According to r²SCAN, monoclinic Al2La8Ni (C2/m) has a volume of 30 Å³/atom.
At the LAK level, chalcopyrite cadmium germanium arsenide (2 GPa) shows a volume of 26 Å³/atom.
According to PBEsol, trigonal BiTiZr6 (P-3) has a volume of 22 Å³/atom.
At the MACE-MPA-0 (machine-learned potential) level, β-Ti3Au (Pm-3n) shows a volume of 16 Å³/atom. In experiments on it, the volume is 16.54 Å³/atom (diffraction).
At the PBEsol level, tetragonal ClFr2I4NbSe (I4mm) shows a volume of 39 Å³/atom.
According to r2SCAN+U+rVV10, triclinic Cl8CrInSn2 (P-1) has a volume of 26 Å³/atom.
At the r²SCAN level, monoclinic Bi2La5O12 (C2/m) shows a volume of 17 Å³/atom.
At the r²SCAN level, triclinic AlAs2O7Rb (P-1) shows a volume of 14 Å³/atom. In the lab, AlAs2O7Rb (P-1) shows a volume of 13.80 Å³/atom (diffraction).